Simulation summary

Task: estimate the r2SCAN+rVV10 result for tetragonal CsLiHgTe2 (No. 119).
Answer: mean atomic volume 33.2 Å³ per atom

Task: estimate the PET-OMAD-S (machine-learned potential) result for TiVB2 (Pmc21) (at 5 GPa).
Answer: mean atomic volume 9.4 Å³ per atom

Q: What does HISS give for Ni5Tl (Cmmm) (remark: doubtful: the cell isn't fully relaxed)?
A: The mean atomic volume is 13.5 Å³ per atom.

Task: estimate the HISS result for CrCu3Te3Se (R3m).
Answer: mean atomic volume 25.8 Å³ per atom

Q: What does r²SCAN give for monoclinic Na2CaHfS4 (No. 10)?
A: The mean atomic volume is 21.5 Å³ per atom.

Task: estimate the r2SCAN+U+rVV10 result for orthorhombic CuSeO4 (No. 62).
Answer: mean atomic volume 12.1 Å³ per atom

When MgCo6P4 (P-6m2) is measured, the volume is 11.62 Å³/atom (diffraction).
Q: What does PET-OMat-S (machine-learned potential) give for hexagonal MgCo6P4 (No. 187)?
A: The mean atomic volume is 11.4 Å³ per atom.

Q: What does optB88-vdW give for ilmenite-type ZnSnO3 (R-3) (+3.6% uniaxial strain along [0001])?
A: The mean atomic volume is 12.0 Å³ per atom.

Q: What does PET-OMat-S (machine-learned potential) give for orthorhombic Mg3Y2Co2 (No. 65)?
A: The mean atomic volume is 21.7 Å³ per atom.

Q: What does r2SCAN+D3(BJ) give for trigonal Hf4ZrS9Te (No. 156) (-1% (0001) biaxial strain)?
A: The mean atomic volume is 22.7 Å³ per atom.

Task: estimate the r²SCAN result for TiV2Ru (F-43m) (at 3 GPa).
Answer: mean atomic volume 13.6 Å³ per atom

Q: What does r²SCAN give for rhombohedral Sr2Rh3Sn (No. 166)?
A: The mean atomic volume is 20.6 Å³ per atom.

Q: What does r²SCAN give for monoclinic Hf4CoCuP2 (No. 6)?
A: The mean atomic volume is 16.2 Å³ per atom.

Task: estimate the r²SCAN result for cubic CuAuBe4 (No. 216).
Answer: mean atomic volume 9.8 Å³ per atom

Q: What does GGA-PBEsol give for orthorhombic SiCoGe (No. 62) (uniaxial strain ε = +1% along [010])?
A: The mean atomic volume is 13.9 Å³ per atom.

Q: What does r2SCAN+D4 give for Rb2TeI6 (Fm-3m)?
A: The mean atomic volume is 44.1 Å³ per atom.

In the lab, Na2La2Ti3O10 (I4/mmm) shows a volume of 12.36 Å³/atom (diffraction).
Q: What does r²SCAN give for layered perovskite Na2La2Ti3O10?
A: The mean atomic volume is 12.4 Å³ per atom.

Q: What does r²SCAN give for trigonal AgHgRhF6 (No. 163)?
A: The mean atomic volume is 14.7 Å³ per atom.

As measured, C4H6I2N2Zn (Cmcm) at ambient pressure has a volume of 17.37 Å³/atom (220 K, diffraction).
Task: estimate the r2SCAN+D3(BJ)-ATM result for orthorhombic C4H6I2N2Zn (No. 63) (under 1 GPa).
Answer: mean atomic volume 15.6 Å³ per atom

Q: What does r2SCAN+D3(BJ) give for HfZrTiTe6 (Cm) (+2% uniaxial strain along [010])?
A: The mean atomic volume is 29.8 Å³ per atom.

Task: estimate the r²SCAN result for tetragonal Zn3WN4 (No. 121).
Answer: mean atomic volume 12.1 Å³ per atom

In the lab, BiSeI (Pnma) shows a volume of 32.34 Å³/atom (293 K, diffraction).
Task: estimate the PET-MAD-S 1.6+D3(BJ) (machine-learned potential) result for orthorhombic BiSeI (No. 36).
Answer: mean atomic volume 34.2 Å³ per atom

Task: estimate the r²SCAN result for Ca3BiO3Cl3 (Pnma).
Answer: mean atomic volume 19.9 Å³ per atom

Q: What does r²SCAN give for CaCo2In5 (Immm)?
A: The mean atomic volume is 21.8 Å³ per atom.

Task: estimate the r²SCAN result for monoclinic ordered NiGe0.75Si0.25 (No. 11).
Answer: mean atomic volume 12.9 Å³ per atom

Q: What does r²SCAN give for tetragonal TaCoZn2 (No. 99)?
A: The mean atomic volume is 14.1 Å³ per atom.

Q: What does DFT-LDA give for ScIn2AlN4 (C2/m)?
A: The mean atomic volume is 11.0 Å³ per atom.

Task: estimate the r²SCAN result for tetragonal KMg4Sb3 (No. 123).
Answer: mean atomic volume 30.6 Å³ per atom

Task: estimate the r2SCAN+rVV10 result for orthorhombic CsYbI3 (No. 62).
Answer: mean atomic volume 44.1 Å³ per atom

As measured, RbBF4 (Pnma) has a volume of 15.61 Å³/atom (diffraction).
Q: What does r²SCAN give for orthorhombic RbBF4 (No. 62)?
A: The mean atomic volume is 15.1 Å³ per atom.

Q: What does rev-vdW-DF2 give for tetragonal NdOI (No. 129)?
A: The mean atomic volume is 24.6 Å³ per atom.

Q: What does HSE give for orthorhombic Nb3Mo13 (No. 38) (-0.8% (001) biaxial strain)?
A: The mean atomic volume is 15.7 Å³ per atom.